Calculated properties

We ran r2SCAN with spin–orbit coupling on monoclinic BaAs2 [Pc] (remark: The undoped crystal's own electrons and holes change the coefficient by 10 μV/K or more up to 10¹⁹ per cm³ at 600 K and up to 10²⁰ at 900 K, and the second set's often at heavier doping and lower temperature too. Those values, of which some even have their sign reversed, hang on the gap, and on giving electrons and holes the same relaxation time. r2SCAN usually makes a gap too narrow. HSE06 gives these bands a gap of 0.82 eV) and found that its intrinsic S at T = 300 K (DOS scattering model) is -860 uV/K, its intrinsic S at T = 600 K (DOS scattering model) is -437 uV/K and its intrinsic S at T = 900 K (DOS scattering model) is -287 uV/K.
When CsGa2H3P2O10 [P21/c] is calculated with DFT-r2SCAN, the H 1s orbital occupancy per atom is 0.3, the band center ε_1s − E_VBM of occupied H states is -6.29 eV, the P 3p orbital occupancy per atom is 1.1, the band center ε_3p − E_VBM of occupied P states is -4.91 eV, the O 2p orbital occupancy per atom is 5.0 and the band center ε_2p − E_VBM of occupied O states is -2.66 eV.
When trigonal SnGeC [P3m1] is calculated with PET-OMat-S (machine-learned potential), the E_form is 1.03 eV/atom.
When monoclinic TaOCl2 (tantalum oxydichloride) [C2/m] is calculated with r2SCAN+rVV10 shifted to the HSE06 gap, the calculated absorption onset energy minus bandgap is 0.30 eV, the absorption threshold for vertical transitions at α = 10 μm⁻¹ is 3.66 eV, the α_dir(589 nm) is 0.89 per μm and the ideal solar cell efficiency for a 0.5 μm thick absorber with direct absorption only is 7.8 %.
When rhombohedral WNi4 [R-3m] is calculated with EAM (force field), the cell volume per atom is 12.4 A^3/atom. In the lab, WNi4 (I4/m) shows a volume of 11.67 Å³/atom (diffraction).
When Zn substituting for Ga (site 1 of 2) in Ga2Al4P3As3 [P3m1] (1 in 8) is calculated with DFT-r2SCAN, the lattice parameter a is 3.922 Å, the c is 19.46 Å, the mean distance between the dopant and its 4 nearest neighbours is 2.400 Å and the ΔV/V (per-atom volumes) is -0.108 %.
We ran DFT-r2SCAN on orthorhombic NaIrIn3 [Cmmm] and found that its electronic density of states at the Fermi level N(E_F) is 0.37 per eV per atom.
When monoclinic Hg2CdS3 [Cc] is calculated with DFT-HSE06, the calculated lowest direct bandgap is 0.95 eV.
We ran r2SCAN+rVV10 on rhombohedral YSbO3 [R-3] and found that its modulus of elasticity in shear is 23 GPa and its E-modulus is 56 GPa.
We ran DFT-r2SCAN on a neutral In monovacancy (VIn) in orthorhombic SrPdIn4 [Cmcm] (In-rich chemical potential, lattice site 4c, frac. coords. [0, 0.57, 0.25]) and found that its ΔE_f without atomic relaxation is 1.16 eV and its ΔM_net is 0.0 Bohr magnetons.
When orthorhombic TiV2O7 [Pna21] is calculated with r2SCAN+U, the calculated density is 2.81 g/cm³ and the E_hull (compound itself excluded from the hull) is 35 meV atom⁻¹.
We ran DFT-PBEsol on trigonal AgTlGeF6 [P312] ((0001) plane strained biaxially by -4.5%) and found that its frequency of the lowest Γ-point optical mode (negative values denote imaginary frequencies) is -49.95 cm^-1, its average ε_∞ is 2.510, its isotropically averaged refractive index n(λ → ∞) is 1.584 and its optical anisotropy Δn (n_e − n_o) is -0.004.